compound & method & cell volume V [Å³] \\
\hline
TlAsS2 (P21/c, 32 atoms per cell, diffraction) & experiment & 824.5 \\
BaB2Se6 (Cmce, Z = 4, diffraction) & experiment & 894.7 \\
C5H5OS (C2/c, 96 atoms per cell, 153 K, diffraction) & experiment & 1011 \\
NdPO4 (hexagonal, P6222, Z = 3) & experiment & 268.7 \\
TiCdO3 (Pna21, Z = 4, diffraction) & experiment & 220.6 \\
CsRb2SiF7 (P4/mbm, Z = 2, diffraction) & experiment & 386.9 \\
LiGa (NaTl type, Fd-3m, 16 atoms per cell) & experiment & 239.5 \\
Ba2MnMoO6 (Fm-3m, Z = 4, 295 K, neutron powder diffraction) & experiment & 544.9 \\